Simulation summary

compound, symmetry, case, method, remark, result, experimental value
SrCu2O2, I4_1/amd, "temperature: 300, mass of: Sr, mass: 137.3", "Boltzmann equation in the hybrid HSE06, with Sr's mass set to 137.3", -, "mean lattice thermal conductivity at 300 K by the Boltzmann equation in HSE06, with one element's mass changed 1.91 W/(m K); lattice thermal conductivity in its best direction at 300 K by the Boltzmann equation in HSE06, with one element's mass changed 1.94 W/(m K); lattice thermal conductivity in its worst direction at 300 K by the Boltzmann equation in HSE06, with one element's mass changed 1.90 W/(m K); ratio of the best direction's lattice thermal conductivity to the worst's at 300 K by the Boltzmann equation in HSE06, with one element's mass changed 1.02; mean lattice thermal conductivity with one isotope of each element at 300 K by the Boltzmann equation in HSE06, with one element's mass changed 1.92 W/(m K); mean width of the phonons, as a share of their frequency, at 300 K by the Boltzmann equation in HSE06, with one element's mass changed 7.61 %", -
zirconium(III) iodide, Pmmn, -, r²SCAN+rVV10, -, lattice constant a 6.627 Å; lattice constant b 12.664 Å; lattice constant c 7.317 Å, "a = 6.679, b = 12.594, c = 7.292 Å (293 K, diffraction, on the paper's own axes)"
Nb(110) contact to 1L ZrS2, -, -, r²SCAN+rVV10, -, unrelaxed work of separation 2.902 J/m²; spacing 1.872 Å; work function of the contact 4.649 eV; change of vacuum level on adding the sheet 0.600 eV, -
"C in place of Si at the interface of CoSi2(001) on Si(001), sevenfold", -, 0.84×10¹⁴ per cm², r²SCAN, another sort of site lies lower; the contact is strongly strained; an idealized interface; this method failed its lab check, segregation energy (from the interior of Si) 0.00 eV; segregation energy (from the interior of CoSi2) -2.08 eV, -